Calculated properties

chromium vanadium tungsten oxide CrVW$_2$O$_8$ (space group #65) by r2SCAN+U → ΔE$_{hull}$ 0.0 meV/atom, theoretical density 7.67 g/cm³
Mg$_6$NPSb$_2$ (space group #225) by r2SCAN shifted to the HSE06 gap → n(0) 3.47, ε$_∞$ 12.1, index of refraction at 589 nm 4.18, lowest photon energy with direct absorption coefficient α$_{dir}$ ≥ 1 μm⁻¹ 1.24 eV, calculated absorption onset energy minus bandgap 0.02 eV, lowest photon energy with direct absorption coefficient α$_{dir}$ ≥ 10 μm⁻¹ 2.19 eV
melilite-type MnO$_7$Si$_2$Sr$_2$ by r2SCAN meta-GGA → volume per atom 14.2 Å³ per atom [lab value: volume = 14.21 Å³/atom (293 K, diffraction)]
sodium palladium fluoride Na$_2$PdF$_4$ (space group #14), (0 0 1) facet by HSE06, as a correction to r2SCAN+rVV10 (remark: about 0.6 eV more on a face of like energy) → surface ionization energy I from DFT-HSE06 6.36 eV, surface HSE06 electron affinity 2.74 eV
Sr-La-Bi compound SrLaBi (space group #129) by r2SCAN+rVV10 → on-site magnetic moment m_Sr 0.04 μB, on-site magnetic moment m_La -0.10 μB
MgMnB2O5 (space group P-1), at 600 K by r2SCAN+U → median mean free path of heat carriers 9.3 nm, median group velocity of heat-carrying phonons 3.6 km/s, median lifetime of heat-carrying phonons 2.2 ps
Al2TiO5 (space group Pnnm), on the lattice of Al2SiO5 by HSE06 hybrid DFT → avg. NN distance r$_{NN}$ 1.784 Å, mean bond length between the Ti site and its 4 nearest neighbours 1.771 Å
Gd2S3-type O$_3$Y$_2$, yttrium self-interstitial ($\mathrm{Y_{i}}$) by r2SCAN with HSE06 band edges (remark: further charges may be stable) → number of unpaired electrons in the +3 charge state 0.00, number of unpaired electrons in the +2 charge state 1
NaAuTe (space group F-43m) by mBEEF → heat of formation -0.62 eV atom⁻¹
rhombohedral IrF$_3$(01$\bar{1}$2) with an orthorhombic Si$_2$N$_2$O(110) overlayer by r2SCAN+rVV10 → interfacial work of separation 2.15 J m⁻², shortest nearest-neighbour distance across the interface 1.79 Å, interface dipole potential -1.28 eV
Zr2Co2Si (space group C2/c) by r2SCAN meta-GGA → nearest-neighbour Co–Si distance 2.31 Å, nearest-neighbour Zr–Co distance 2.68 Å
NaLuS2 (space group R-3m), Mg on Lu's site by r2SCAN with HSE06 band edges → number of unpaired electrons in the +1 charge state 0.00, number of unpaired electrons in the 0 charge state 1, number of unpaired electrons in the -1 charge state 0.00